Ga3InN4 in No. 8, N(1s) photoemission peak by HSE06 → binding energy relative to the valence band maximum 394.71 eV
IrLa2Ca in No. 160 by r2SCAN → calculated density 5.59 g/cm3
GaNi9Ca2 in No. 65 by r2SCAN → shear modulus of elasticity 67.4 GPa, modulus of elasticity in tension 173 GPa, Poisson ratio 0.29, calculated density 6.88 g/cm3, bulk modulus 135 GPa, AU 0.13
TiGaRb2Cl6 in No. 12 by r²SCAN+U+rVV10 → energy above the hull (EAH) 68 meV atom⁻¹, calculated density 2.96 g/cm3
Ba10As4O3 in No. 139 by r²SCAN+rVV10 → abs. cross section per particle volume (small sphere in water, 400–700 nm) 8.3 μm²/μm³, abs. cross section per particle volume (small sphere in water, 700–1350 nm) 13 μm²/μm³
Ca3AlP3 in Pnma, P on Al's site by HSE06 (remark: further charges may be stable) → (+2/+1) level relative to the valence band maximum 0.59 eV, (+2/+1) level's depth below the conduction band minimum 0.97 eV, (+1/0) level relative to the valence band maximum 0.70 eV, (+1/0) level's depth below the conduction band minimum 0.86 eV, (0/-2) level relative to the valence band maximum 1.43 eV, (0/-2) level's depth below the conduction band minimum 0.13 eV
ZrSiO4 in No. 141, nitrogen dopant on an oxygen site (NO), in the growth that favours it most by r²SCAN with HSE06 band edges → formation energy with the Fermi level at midgap 1.67 eV
Mn3CoN4 in No. 121 by r2SCAN → magnitude of the N quadrupole coupling constant 0.369 MHz, N NQR frequency ν_NQR (highest line) 0.294 MHz
Cs3Rb3H3Br2Cl in Cm by PBEsol → one-third of the trace of the high-frequency dielectric tensor 2.789, static refractive index n(0) averaged over directions 1.670
K3TbGe3O10H2 in No. 62 by r2SCAN → cell volume per atom 14.8 Å3/atom
PdTe on Ge(110) by r2SCAN → interfacial energy per unit area (γ_int) 0.45 J m-2
Al14CuFe7 in No. 123 by r2SCAN → E_form -0.25 eV atom⁻¹
BeLiH3 in No. 2 by r2SCAN → m*_DOS (electrons) 2.1 m0, effective density of states in the conduction band at 300 K 7.6e+19 per cm³, energy separation to the next conduction band 0.31 eV, hole mass 1.8 m0, density-of-states mass md* for holes 5.3 m0, valence-band effective DOS at 300 K 3.1e+20 per cm³
shirokshinite (Mg2NaKSi4O10F2) by r2SCAN → lattice thermal conductivity κa at 300 K from r2SCAN BTE calculations 11.71 W m⁻¹ K⁻¹, phonon thermal conductivity along b at 300 K from r²SCAN Boltzmann transport calculations 11.44 W m⁻¹ K⁻¹, lattice contribution to the c-axis thermal conductivity at 300 K from Boltzmann transport theory at the r2SCAN level 1.34 W m⁻¹ K⁻¹, Λ at κ_cum/κL = 0.5 (r2SCAN phonon BTE, 300 K) 9.7 nm, average lattice thermal conductivity κL at 300 K without isotope scattering (Boltzmann transport equation, r2SCAN) 8.07 W m⁻¹ K⁻¹, four-phonon scattering fraction for heat-carrying modes at 300 K from the Boltzmann transport equation with r2SCAN 15.2 %
Ni2CoMn in No. 47, +1.5% biaxial strain in the (001) plane, other dimensions held by r²SCAN+rVV10 → net spin moment 0.00 μB per atom
C9H9NO4 in P-1 by r²SCAN+rVV10 → elastic tensor component C11 19.1 GPa, elastic tensor component C12 7.5 GPa, elastic tensor component C13 8.5 GPa, elastic tensor component C22 34.7 GPa, elastic tensor component C23 7.9 GPa, elastic tensor component C33 20.4 GPa
Fm-3m Rb2S(110) on P4/nmm BiOF(001) by r²SCAN+rVV10 with HSE06 band edges → VBM of Rb2S relative to BiOF 1.67 eV
Al3BN3P in No. 156 by WC → calculated band gap Eg 1.48 eV
Ir2YO6 in No. 162 by r2SCAN → shear modulus of elasticity 56.3 GPa, modulus of elasticity in tension 152 GPa, Poisson ratio 0.35, calculated density 8.43 g/cm3, bulk modulus 156 GPa, AU 0.70
SrO2 in No. 15 by r2SCAN → bandgap (r2SCAN, SOC not included) 3.63 eV
ZnSrBa in No. 107 by r2SCAN → interband contribution to ε2 at 3 eV 4.3, interband contribution to ε2 at 5 eV 3.3
Si2Se in No. 63 by r²SCAN+rVV10 → interband contribution to ε2 at 0.5 eV 0.01, interband contribution to ε2 at 0.75 eV 0.07, interband contribution to ε2 at 1 eV 0.17, interband contribution to ε2 at 1.25 eV 0.35, interband contribution to ε2 at 1.5 eV 0.90, interband contribution to ε2 at 2 eV 1.8
Al3IrHf2 in No. 166, (12-32)-oriented surface by r2SCAN → workfunction 3.98 eV
CaSr3O4 in No. 221, -0.5% uniaxial strain along [001] by r2SCAN (remark: without LO-TO splitting) → top zone-centre optical mode 352 cm^-1
Fe2BiGdO6 in No. 31 by HSE06 → calculated band gap Eg 3.07 eV [experimental value: Fe2BiGdO6 (alloy, Pnma): band gap 1.8 eV (UV-vis absorption)]
Ti3WMo2B4 in Amm2 by r2SCAN → elastic tensor component C11 499 GPa, elastic tensor component C12 138 GPa, elastic tensor component C13 138 GPa, elastic tensor component C22 491 GPa, elastic tensor component C23 147 GPa, elastic tensor component C33 500 GPa
Mg2La3Ge4 in No. 12 by r2SCAN (remark: metallic, and in good metals electrons carry most of the heat) → ratio of bulk to shear moduli (K/G) 1.57, longitudinal acoustic velocity 4.54 km s⁻¹, shear wave velocity 2.67 km s⁻¹, average elastic wave velocity vm 2.96 km s⁻¹, Debye characteristic temperature 303 K, lower limit of lattice thermal conductivity 0.65 W m⁻¹ K⁻¹
Na4BaPd3F12 in Im-3 by r²SCAN+SOC → spin splitting ΔEVB 0.00 meV, linear spin-splitting coefficient for holes 0.00 eV Å, CB spin splitting 0.00 meV, linear spin-splitting coefficient of the conduction band 0.00 eV Å
Al4Ir5Ta in No. 123 by PET-OMAD-S (machine-learned potential) → lowest Γ-point phonon frequency excluding acoustic modes (imaginary reported as negative) 57.72 cm^-1
In2NiBiS6 in No. 11 by r²SCAN+rVV10 → average atomic basin volume of bismuth from Bader analysis 22.7 Å³, average atomic basin volume of nickel from Bader analysis 12.0 Å³, average atomic basin volume of indium from Bader analysis 15.1 Å³, average atomic basin volume of sulfur from Bader analysis 27.2 Å³
Ca2FeNbO6 in P21/c, at 300 K by r²SCAN+U → upper cut-off frequency enclosing 50% of the integrated spectral thermal conductivity κ(ω) 87 cm^-1, upper cut-off frequency enclosing 90% of the integrated spectral thermal conductivity κ(ω) 238 cm^-1
Nb2Ni9Cu in P4/mmm by r2SCAN → plasma energy 2.49 eV, vF,rms 2.47 ×10⁵ m/s, ρ·λ 24.6 ×10⁻¹⁶ Ω m², smallest intraband plasma frequency 2.08 eV, max. plasma freq. 2.68 eV, figure of merit ρλ along the optimal transport axis 21.3 ×10⁻¹⁶ Ω m²